Computed values

## Rb3Ce3NpS8 (R-3m)
r²SCAN+rVV10 results
⟨V_Bader⟩(Rb): 28.6 Å³
⟨V_Bader⟩(Ce): 20.7 Å³
⟨V_Bader⟩(Np): 19.4 Å³
⟨V_Bader⟩(S): 34.7 Å³

## F-43m GaAs(111)B covered by R-3m RbLuS2(0001)
r²SCAN+rVV10 results
ideal work of separation (W_sep): 0.529 J/m^2
d_min (film–substrate): 3.45 angstrom
interface dipole potential step ΔV: -2.96 eV

## YCoB (P4/nmm)
r²SCAN+rVV10 results
yttrium electric field gradient (Vzz): -8.55 ×10²¹ V/m²
electric field gradient asymmetry η at the yttrium nucleus: 0.00
cobalt electric field gradient (Vzz): 1.59 ×10²¹ V/m²
electric field gradient asymmetry η at the cobalt nucleus: 0.00
Co NQCC (absolute value): 16.1 MHz
highest Co NQR frequency: 3.45 MHz

## (SF3)(BF4) (I23)
r²SCAN+rVV10 results
V/N: 24.8 Å³ per atom
experiment: (SF3)(BF4) (Pnma): volume 13.77 Å³/atom (diffraction)